Simulation summary

formula; symmetry; case; functional; remark; computed band gap [eV]; expt.
MnPt6Cu; P4/mmm, no. 123; -; r²SCAN; -; 0.00; -
In2CO; R-3m; -0.8% biaxial strain in the (0001) plane; vdW-DF2; -; 0.00; -
pyrochlore Lu2V2O7; -; -; r2SCANh; -; 1.25; -
Pd2AgGa; P4/mmm, no. 123; -; HSE; -; 0.00; -
Na3La2TmTe6; C2/m, no. 12; -; r2SCAN+rVV10; 4f levels left out; 1.72; -
CaAu2Ge; Cmcm, no. 63; -; HSE; -; 0.00; -
La2(SeO3)3; Pnma; -; r²SCAN; -; 4.05; -
KY(TeO3)2; Pnma, no. 62; -; HSE06+D3; -; 4.08; -
GaI3 (gallium(III) iodide); P21/c, no. 14; -; HSE; -; 3.10; -
NaLi5Cl3Br3; P1, no. 1; -; WC; -; 4.80; -
InAl3As3Bi; Amm2; -; mBJ; -; 0.69; -
Mg2PtIrO8; Cmmm, no. 65; -; HSE; -; 0.07; -
BiCoO(AsO4); P-1, no. 2; -; HSE; -; 4.02; -
Li2Co2Rh2Ga5; R-3m; -; r²SCAN; -; 0.00; -
CuPd3O6; Cmmm, no. 65; -; r²SCAN; -; 0.00; -
W3Ge2; P4/mbm; -; r²SCAN; -; 0.00; -
ZnRhF6; R-3, no. 148; biaxial ε_∥ = +1.6%, (0001) plane; HISS; -; 3.49; -
C19H16CrO3Si; P-1, no. 2; -; r2SCAN+rVV10; -; 3.01; -
monoclinic Mo9O26; P2/c, no. 13; -; r²SCAN; -; 0.00; -
NaLaTi2O6; R3; -; r²SCAN; -; 2.69; -
Sc2InAlGa2N6; Pm, no. 6; -; HSE; -; 2.42; -
HfCrSi; Pnma; -; GGA-PBEsol; -; 0.00; -
Ga4As3P; P-43m, no. 215; -; G0W0 with spin-orbit coupling; -; 1.70; Ga4As3P (alloy, F-43m): band gap = 1.72 eV (film, photoluminescence)
LaCoN3; C2/m, no. 12; (010) facet, 8.0 Å thick; r2SCAN+rVV10; -; 0.37; -
Lu3TaO7; C2221, no. 20; -; HSE; -; 5.05; -
RbAgGaF5; Pmmm, no. 47; using the RbKGaF5 cell parameters; GGA-PBEsol; -; 2.96; -
ZrTi4HfN6; P3m1, no. 156; -; GGA-PBEsol; -; 0.00; -
CsNaSb; I4/mmm, no. 139; (100) facet, 8.2 Å thick; HSE; -; 0.00; -
SrReF6; Fm-3m; -; HSE; -; 4.10; -
stannite Cu2ZnSiTe4; I-42m; -1.5% biaxial strain in the (110) plane; evGW0@r2SCAN; -; 0.69; unstrained Cu2ZnSiTe4 (tetragonal, I-42m): band gap = 1.47 eV
Sc3NiCu2Al3; P-62m, no. 189; -; vdW-DF; -; 0.00; -
Mn2FeGa; Fm-3m, no. 225; -; r²SCAN; -; 0.00; -